First-principles data

With r²SCAN, we obtain for KZrS2 in R-3m a V/N of 22.5 Å³/atom. Calculations on NaTiO(PO4) in Cc with HSE06 yield a calculated minimum direct band gap of 4.91 eV. In experiments on unstrained AlN (wurtzite, P63mc), the band gap is 6.23 eV (direct). Calculations on wurtzite AlN in P63mc (+2% biaxial strain in the (0001) plane, other dimensions held) with GW (G0W0@PBEsol) yield a calculated energy gap of 5.33 eV. With PBE, we obtain for Zn2AuPt in P4/mmm a V/N of 15.4 Å³/atom. With PBE, we obtain for MgLi in P-6m2 a softest optical mode frequency at q = 0 (negative if unstable) of 147.8 cm-1. With Quantum ESPRESSO (PBE), we obtain for a 20 µm thick 2H-BAs layer with a doping concentration of 3 × 10¹⁵ cm⁻³ a breakdown voltage of 427 V, a critical breakdown field of 0.700 MV/cm, a field strength for an electron impact ionisation rate of 10⁴ per cm of 1.00 MV/cm and an electron vd at breakdown of 0.917 10⁷ cm/s. Calculations on ThCeO4 in P4/mmm with r²SCAN yield a V/N of 14.0 Å³/atom. With r²SCAN, from the Fermi surface, we obtain for Pd2Ca2Si in Fdd2 an average plasma frequency ωp of 1.99 eV. With r²SCAN, we obtain for PdFe5N4 in P-4m2 a magnetization M of 0.32 μ_B/atom. Calculations on H2N–Si–O–Si–SH dimers with Quantum ESPRESSO (PBE, equivalent core) yield an O 1s chemical shift of -0.74 eV, a N 1s chemical shift of -0.21 eV and a Si 2p core-level shift of the left atom of 1.44 eV. Calculations on LiPO3 in P64 with r²SCAN yield a high-frequency dielectric constant ε∞ of 1.79. Experimentally, Co3B (Pnma) has a volume of 9.54 Å³/atom (diffraction). Calculations on Co3B in Pnma with r²SCAN yield a V/N of 9.2 Å³/atom. Experimentally, Sr2ScSbO6 (tetragonal) has a density of 5.49 g/cm³. With r²SCAN, we obtain for Sr2ScSbO6 in P21/c a ρ of 5.58 g cm⁻³, a decomposition energy (negative if stable) of -95 meV atom⁻¹ and a cohesive energy of 5.69 eV per atom. In the lab, TiNi3 (P63/mmc) shows a volume of 11.67 Å³/atom (diffraction). With r²SCAN, we obtain for L12 TiNi3 in Pm-3m (no spin) a V/N of 11.4 Å³/atom. Calculations on ReRh2 in Cmcm with r²SCAN yield a magnetization M of 0.00 μ_B/atom. Calculations on GaCaF5 in C2/c with r²SCAN yield a V/N of 14.0 Å³/atom.